Crystal, Space group, experimental value, Functional, Mean atomic volume [Å³/atom]
Na₂BaIn₄Bi₂Sb₂, No. 166, -, r2SCAN+rVV10, 34.0
Pd₃B, No. 62, volume 12.49 Å³/atom (diffraction), DFT-r2SCAN, 12.7
C₁₂H₈AgN₃O₃S, No. 2, -, r2SCAN+rVV10, 10.4
SrCaMnO₄, No. 107, -, r2SCAN+U, 12.2
YAuAgIn, No. 216, -, WC, 20.5
Sc4ZrO, C2/c, -, SevenNet-0 (machine-learned potential), 19.1
La3Ni4Ga2, C2/m, volume 19.89 Å³/atom (diffraction), PET-OMat-S (machine-learned potential), 19.8
Sc3GeS2, P-3m1, -, DFT-r2SCAN, 18.9